Computed values

At the r2SCAN level, CaSiTeO<sub>6</sub> (space group P-31c, #163) shows a valence-band separation E<sub>v1</sub> − E<sub>v2</sub> of 0.00 eV.

At the r2SCAN+rVV10 level, WTe<sub>2</sub>(001) on a ScAl<sub>3</sub>(100) substrate shows an ideal work of separation of 0.70 J m-2, a d<sub>min</sub> (film–substrate) of 2.83 angstrom and a Φ(WTe<sub>2</sub>) − Φ(ScAl<sub>3</sub>) of 0.68 eV.

At the r2SCAN+rVV10 level, P<sub>4</sub>O<sub>6</sub>S (space group P2<sub>1</sub>/c, #14) shows a density-of-states mass of conduction electrons of 3.9 mₑ, a CB effective density of states at 300 K of 1.9e+20 cm^-3, an energy separation between the two lowest conduction bands of 0.00 eV, a m<sub>h</sub>* of 1.2 mₑ, a valence-band density-of-states effective mass of 1.6 mₑ and an effective valence band density of states (300 K) of 5.2e+19 cm^-3.

According to r2SCAN, Ba2MgZn4Ge3 (space group P-4m2) has a free-carrier plasma energy without interband screening of 3.29 eV, a smallest eigenvalue of the unscreened plasma frequency tensor of 1.94 eV, a lowest plasmon frequency of 12.05 eV, a solar absorptance α<sub>s</sub> (opaque) of 47 %, a visible light transmittance of a 10 nm film of 22 % and a width of the hyperbolic frequency range of 0.00 eV.

According to r2SCAN+rVV10, AgBi<sub>2</sub>GeTe<sub>4</sub> (space group P2/m, #10) has a Te-5p N(E<sub>F</sub>) per eV per Te atom of 0.16.

According to r2SCAN, Ba<sub>4</sub>Pd<sub>3</sub> (space group R-3m, #166) has an avg. Bader vol. (Ba) of 30.4 Å3 and an avg. Bader vol. (Pd) of 37.0 Å3.

At the r2SCAN level, CaHfS3 (space group Pnma) shows an ε<sub>∞</sub> of 7.51, a lattice contribution to the static dielectric constant of 26.1, a refractive index of 2.74, a birefringence Δn of 0.097, a sub-bandgap reflectance of 0.216 and an electronic polarizability volume of 17.9 Å³ per formula unit.

At the r2SCAN level, Ac<sub>6</sub>BiO<sub>12</sub> (space group R-3, #148) shows an avg. Bader vol. (Bi) of 13.7 Å3, an avg. Bader vol. (Ac) of 22.4 Å3 and an avg. Bader vol. (O) of 16.5 Å3.

At the r2SCAN level, ordered Mg<sub>0.5</sub>Zn<sub>0.5</sub>S (space group R3m, #160) shows a Zn 3d electron count per atom (filled states) of 10, a centre of gravity of the occupied Zn 3d states with respect to the top of the valence band of -5.68 eV, a S 3p electron count per atom (filled states) of 5.4 and a centre of gravity of the occupied S 3p states with respect to the top of the valence band of -1.89 eV.

According to r2SCAN+U, CuPtO<sub>2</sub> (space group Pmmm, #47) has an imaginary part of the interband dielectric function at 0.5 eV of 13, an imaginary part of the interband dielectric function at 0.75 eV of 6.2, an imaginary part of the interband dielectric function at 1 eV of 2.7, an imaginary part of the interband dielectric function at 1.25 eV of 9.0, an imaginary part of the interband dielectric function at 1.5 eV of 4.4 and an imaginary part of the interband dielectric function at 2 eV of 6.0.

At the r2SCAN level, YGa<sub>2</sub>Al (space group P4/mmm, #123) shows an avg. Bader vol. (Y) of 15.3 Å3, an avg. Bader vol. (Ga) of 21.4 Å3 and an avg. Bader vol. (Al) of 18.1 Å3.

At the r2SCAN level, YIrGa (space group Pnma, #62) shows an elongation of the Wulff shape of 1.03, an equilibrium crystal shape (ECS) flatness of 1.13, a Wulff area fraction of the main facet family of 24 %, a weighted surface energy γ̄ (Wulff shape) of 1.40 J m-2, a formation energy at a particle size of 5 nm of -0.736 eV per atom and a sphericity Ψ of the equilibrium particle shape of 0.96.

At the r2SCAN+rVV10 level, ordered Ba<sub>0.5</sub>Ca<sub>0.5</sub>IrSi (space group P4mm, #99) shows a ρλ product along the least favorable axis of 25.5 ×10⁻¹⁶ Ω m² and a current spin polarisation P of -11 %.

According to HSE06, HfWO4 (space group Cmmm) has an ε<sub>∞</sub> of 5.17, a refractive index of 2.27, a sub-bandgap reflectance of 0.151 and an electronic polarizability volume of 10.2 Å³ per formula unit.

According to r2SCAN+rVV10, K3NaU3S8 (space group R-3m) has a formation enthalpy of -1.72 eV per atom.

According to HSE06+BSE, CH3F2NOS (space group P-1) (at 0.5 GPa) has an E<sub>b</sub> (lowest direct exciton) of 2.900 eV, an energy of the lowest optically active exciton of 4.671 eV and a refractive index at λ = 589 nm from the Bethe–Salpeter equation of 1.576.

According to r2SCAN, FeB-type lanthanum monosilicide (elements: metals) (remark: another defect is cheaper) has a ΔE for the lowest-energy site swap of two unlike atoms of 5.10 eV.

At the r2SCAN level, Sc<sub>2</sub>PtGa (space group P2<sub>1</sub>/m, #11) shows a C11 of 196 GPa, a C12 of 73.8 GPa, a C13 of 70.8 GPa, a C22 of 202 GPa, a C23 of 90.2 GPa and a C33 of 85.9 GPa.

According to r2SCAN with HSE06 band edges, the Tb<sub>Y</sub> defect in YMo<sub>2</sub>SbO<sub>9</sub> (space group C2/c, #15) (Wyckoff position 4e (0, 0.13, 0.25), at the chemical potential limit most favorable to the defect) has a formation energy at the VBM for charge state 0 of 0.04 eV.

At the MACE-MPA-0 (machine-learned potential) level, YAlP<sub>2</sub> (space group P3m1, #156) shows a lowest optical phonon frequency at Γ (imaginary shown as negative) of 20.51 cm⁻¹.

At the r2SCAN + spin-orbit coupling level, Cu4 Dy1 In1 (space group F-43m, No. 216) (remark: The undoped crystal's own electrons and holes change the coefficient by 10 μV/K or more up to 10²¹ per cm³ at 300 K, up to 10²¹ at 600 K and up to 10²¹ at 900 K, and the second set's often at heavier doping and lower temperature too. Those values hang on the overlap, and on giving electrons and holes the same relaxation time. r2SCAN can close a real gap. In the DFT code and without spin-orbit coupling, HSE06 gives these bands no gap) shows an intrinsic carrier concentration n<sub>i</sub> at T = 300 K of 9.8e+19 cm^-3, an intrinsic carrier concentration n<sub>i</sub> at T = 600 K of 1.3e+20 cm^-3 and an intrinsic carrier concentration n<sub>i</sub> at T = 900 K of 1.9e+20 cm^-3.

According to r2SCAN, Pd<sub>3</sub>C (space group R-3c, #167) has a magnetic moment of 0.00 μ_B/atom.

At the rMS-RPBEl level, WC-type zirconium monosulfide (ε<sub>biax</sub> = -1% in the (10-10) plane) shows an electronic DOS in a window of about ±0.2 eV centered on the Fermi energy of 0.092 states/eV per atom, an elastic strain energy of 3.119 meV per atom and a half-trace of the in-plane stress tensor (compression negative) of -2.749 GPa.

According to r2SCAN+U, Mg<sub>3</sub>Ni<sub>3</sub>MnO<sub>8</sub> (space group R-3m, #166) has a bulk elastic modulus of 167 GPa.

At the HSE06 level, the V<sub>F</sub> defect in Ag<sub>2</sub>HfF<sub>6</sub> (space group P-62m, #189) (at (x, y, z) = (0.66, 0, 0.5), Wyckoff 3g) shows a (1+/1-) defect level above the top of the valence band of 3.75 eV and a (1+/1-) defect level below the bottom of the conduction band of 0.81 eV.

At the r2SCAN level, Zr<sub>2</sub>CoAu (space group P4/mmm, #123) shows a free-carrier plasma energy without interband screening of 3.73 eV, a smallest eigenvalue of the unscreened plasma frequency tensor of 2.42 eV, a lowest plasmon frequency of 13.38 eV, a −ε<sub>1</sub>/ε<sub>2</sub> at 633 nm of 0.07, a solar absorptance α<sub>s</sub> (opaque) of 42 % and a visible light transmittance of a 10 nm film of 32 %.

At the r2SCAN level, V2Te (space group Pmmn) shows a magnetic moment of 0.00 μ_B/atom.

Experimentally, Fe2SiO4 (Pnma) has a shear modulus of 50 GPa (fayalite), a Young's modulus of 141 GPa (296 K, from the bulk modulus and Poisson's ratio measured by Chung) and a Poisson's ratio of 0.332 (295 K, Voigt-Reuss-Hill average of measured elastic constants). According to HSEsol, fayalite (ferrous orthosilicate) has an aggregate shear modulus of 52.8 GPa, an isotropic Young's modulus of 142 GPa, a ν<sub>iso</sub> of 0.341, a single-crystal elastic constant C11 of 183 GPa, a single-crystal elastic constant C12 of 104 GPa and a single-crystal elastic constant C13 of 105 GPa.

According to HSE06, K2CoWO2(PO4)2 (space group P41212) has a theoretical bandgap energy of 3.65 eV.

At the r2SCAN level, SmNiO3 (space group Pnma) shows a formation enthalpy of -2.49 eV per atom.

At the r2SCAN+rVV10 level, Ba<sub>12</sub>GaSi<sub>3</sub>S<sub>20</sub> (space group Pm, #6) shows a density-of-states mass of conduction electrons of 9.4 mₑ, a CB effective density of states at 300 K of 7.2e+20 cm^-3, a splitting between the lowest CB and the next like-spin CB of 2.89 eV, a m<sub>h</sub>* of 6.4 mₑ, a valence-band density-of-states effective mass of 4.7 mₑ and an effective valence band density of states (300 K) of 2.5e+20 cm^-3.

At the r2SCAN with hybrid band edges level, amorphous La0.7Mg0.3O1.35 on 4H-SiC (remark: a learned potential made the glass; this method failed a lab check: barrier for electrons) shows a CBO (La<sub>0.7</sub>Mg<sub>0.3</sub>O<sub>1.35</sub> − 4H-SiC) of -0.201 eV.